Simulation summary

| Formula | Space group | System | Theory | Remark | Result | experiment |
|---|---|---|---|---|---|---|
| orthorhombic TaNb2In | Cmmm | - | r2SCAN meta-GGA | - | Ta 5d partial density of states at the Fermi level per eV per Ta atom 0.79; Nb 4d partial density of states at the Fermi level per eV per Nb atom 0.91; In 5s partial density of states at the Fermi level per eV per In atom 0.072; In 5p partial density of states at the Fermi level per eV per In atom 0.29 | - |
| monoclinic CdTeI | C2/m | - | the study of doping limits (r2SCAN+rVV10, against HSE06's band edges) | - | n-type doping limit (E_CBM − E_F) 0.36 eV; p-type doping limit above the VBM -0.14 eV | - |
| triclinic C12H16Br2CuN4O2 | P-1 | - | r2SCAN+rVV10 | - | electron DOS effective mass 13 m0; N_c at 300 K 1.1e+21 cm^-3; spacing of the two lowest conduction bands in the spin channel of the CBM 1.14 eV; m_h* 3.4 m0; hole DOS effective mass 3.9 m0; effective density of states at the valence band edge at 300 K 2e+20 cm^-3 | - |
| zincite (ZnO) | - | Ga dopant on a Zn site | DD-RSH-CAM | further charges may be stable | (0/+) thermodynamic transition level above the valence band edge 3.89 eV; (0/+) thermodynamic transition level below the conduction band edge 0.03 eV | ZnO (P63mc): defect level below the conduction band = 54.5 meV (for Ga, donor, Ga on Zn site, photoluminescence); ZnO (wurtzite, P63mc): defect level below the conduction band = 0.06 eV (for Ga, donor) |
| P2_12_12_1 arsenic pentoxide (100) on a P2_1/c neodymium disulfide (011) substrate | - | - | r2SCAN+rVV10 with HSE06 band edges | 4f levels left out | valence band offset (film relative to the substrate) -2.85 eV; conduction band offset (film relative to the substrate) -0.07 eV | - |
| C15H11AgCl3N5O3 | P-1 | - | r2SCAN+rVV10 | - | elastic stiffness C44 8.4 GPa; elastic stiffness C55 13.5 GPa; elastic stiffness C66 6.6 GPa; elastic stiffness C14 4.3 GPa; elastic stiffness C15 -5.2 GPa; elastic stiffness C16 -0.8 GPa | - |
| Tl2RuCl4F2 | C2/m | - | r2SCAN+rVV10 | - | energy above the convex hull 7 meV atom⁻¹; cohesive energy of the solid 3.45 eV/atom; density 5.70 g cm⁻³; formation energy with SOC -1.358 eV/atom | - |
| LuScCu2O2Te2 | P4mm | on the lattice of LuScCu2O2Se2 | MACE-MPA-0 (machine-learned potential) | - | lowest zone-centre optic mode frequency (negative when imaginary) 64.26 cm-1 | - |
| alpha-PbSnF4 | P4/nmm | - | r2SCAN+rVV10 | - | ΔE_f -2.53 eV/atom | - |
| Rb2WI2Cl4 | I4/mmm | - | r2SCAN+U+rVV10 | - | largest sphere-integrated spin magnetisation 1.25 μB | - |
| rhombohedral Mg3CdWO6 | R3m | - | r2SCAN meta-GGA | - | near-Fermi-level density of states (DOS, window half-width ≈ 0.4 eV) 0.408 states/eV per atom | - |
| cubic Na3BiO3 | I-43m | - | r2SCAN shifted to the HSE06 gap | - | direct-transition absorption onset at α = 10 × 10⁴ cm⁻¹ 4.18 eV; coefficient of direct absorption for 589 nm light 0.00 per μm; ideal solar conversion efficiency of a 0.5 micron thick PV cell without phonon-assisted absorption 0.0 % | - |
| Ni5SnS | P4/mmm | - | r2SCAN meta-GGA | - | μ_0M 0.10 T; spin polarization of the density of states at the Fermi level -9 % | - |
| tetragonal ScCo2Sn | P4/mmm | P4/mmm order with 67% unlike pairs | HSE06 hybrid DFT | - | near-Fermi-level density of states (DOS, window half-width ≈ 0.4 eV) 0.204 states/eV per atom; DOS spin polarization near E_F 21.70 %; largest local spin magnetic moment μ_spin 1.139 μB | ScCo2Sn (Fm-3m): ordered moment = 0.55 μB (for Co, magnetization at 5 K) |
| monoclinic CuBeGaSe3 | Cm | Si dopant on a Ga site | r2SCAN with HSE06 band edges | further charges may be stable | zero-phonon line energy E_ZPL for capture of a hole by the defect with charge -1 1.25 eV; lattice relaxation energy for hole capture by the -1 charge state 0.68 eV; avg. phonon energy (h⁺ capture at q = -1) 15 meV; lower bound on the Huang–Rhys factor S for hole capture in charge state -1 46.4; classical barrier for nonradiative hole capture in charge state -1 0.12 eV; emission peak energy for radiative hole capture in charge state -1 0.57 eV | - |
| monoclinic K3GaS3 | C2/m | - | HSE06 hybrid DFT | - | calculated E_gap 3.85 eV | - |